Computed values

With PET-OMAD-S (machine-learned potential), we obtain for δ-AuSn (space group #194) (+3% biaxial strain in the (11-20) plane) a volume of 23.0 Å³/atom. When unstrained AuSn (P63/mmc) is measured, the volume is 22.35 Å³/atom (diffraction).